r2SCAN+rVV10 run on dibarium nitride (Ba2N) [P-3m1, no. 164] finished: reflectance (450 nm) = 30 %, reflectance (550 nm) = 27 %, reflectance (633 nm) = 25 %, reflectance (650 nm) = 25 %
DFT (r2SCAN) run on InNi2Zr2 [P4/mbm, no. 127], neutral nickel vacancy (V_Ni), Ni-rich growth conditions finished: formation energy = 1.31 eV
MACE-MPA-0 (machine-learned potential) run on Cu3Au-type Pt3Zn finished: lowest optical phonon at the zone centre (negative if imaginary) = 91.45 cm⁻¹
r2SCAN+rVV10 run on F4SnSr [P4/nmm, no. 129] finished: shear modulus = 17.9 GPa, Young's modulus = 46.3 GPa, Poisson ratio = 0.29, density = 5.10 g/cm³, hydrostatic bulk modulus = 33.4 GPa, universal anisotropy index = 3.4
hybrid DFT (HSE06) run on Fe2(SeO3)3 [P63/m], (10-10) surface, ending in O over Se and 2 O, from the bulk band edges finished: surface electron affinity = 4.76 eV
r2SCAN+rVV10 run on amorphous aluminum boron silicon oxide (Al0.56B0.33Si0.11O1.555) (remark: a learned potential made the glass) finished: density = 2.641 g/cm³, Young's modulus = 109.030 GPa, mean coordination of the cations = 4.004, mean bond length = 1.680 Å, formation energy = -2.938 eV/atom
r2SCAN + SOC run on C3H11AlOSi [C2/c, no. 15], valence-band holes (remark: The holes are so heavy that they may hop rather than move in bands, which the calculation assumes) finished: highest power factor over relaxation time (300 K) = 7.9 ×10¹⁰ W/(m K² s), highest power factor over relaxation time (600 K) = 11 ×10¹⁰ W/(m K² s), highest power factor over relaxation time (900 K) = 12 ×10¹⁰ W/(m K² s)
DFT (r2SCAN) run on Ag3Mg2SbO6 [P3112] finished: energy above hull = 0.0 meV/atom, cohesive energy = 4.25 eV/atom, density = 6.32 g/cm³, formation energy with spin-orbit coupling = -1.612 eV/atom
hybrid DFT (HSE06) run on kesterite Cu2ZnGeS4 [I-4] finished: calculated band gap = 1.95 eV; vs experiment: band gap 2.25 eV (single crystal, spectroscopic ellipsometry at room temperature)
r2SCAN+rVV10 shifted to the HSE06 gap run on F6NO2Ta [Cmmm, no. 65] finished: refractive index at 589 nm (along a) = 1.48, refractive index at 589 nm (along b) = 1.73, refractive index at 589 nm (along c) = 1.50
r2SCAN+rVV10 run on Tl2SnCl2F2 [I4/mmm], 119Sn Mössbauer spectrum finished: isomer shift against CaSnO3 or SnO2 (Sn) = 4.30 mm/s, quadrupole splitting (Sn) = -0.30 mm/s, field gradient Vzz (Sn) = 3.66 ×10²¹ V/m², field gradient's asymmetry (Sn) = 0.00
DFT (r2SCAN) run on Sr2Cu2Sn [Immm] finished: resistivity times mean free path along worst axis = 41.5 ×10⁻¹⁶ Ω m²